| Formula | Symmetry | System | Theory | Atomic volume [Å^3/atom] | experiment |
|---|---|---|---|---|---|
| W(S1−xSex)2 (x = 0.25) | P63/mmc | substitutionally disordered alloy | r2SCAN+rVV10 | 18.8 | - |
| BeCaNaSi2O6F | P212121 | - | r²SCAN | 11.3 | volume = 11.37 Å³/atom (diffraction) |
| Co4ZnIn3 | P4/mmm | - | BEEF-vdW | 14.6 | - |
| Cs2Te3 | Immm | - | HSE | 44.3 | - |
| Ba2CN2Br2 | C2/m | - | r2SCAN+rVV10 | 26.2 | - |
| MgZnO2 | C2/m | at 4 GPa | rigid-ion Morse (force field) | 9.1 | - |
| Ir5Rh3 | Pmm2 | - | r²SCAN | 14.0 | - |
| MgB4 | Pnma | -1.2% biaxial strain in the (100) plane | GGA-PBEsol | 8.7 | unstrained MgB4 (Pnma): volume = 9.04 Å³/atom (diffraction) |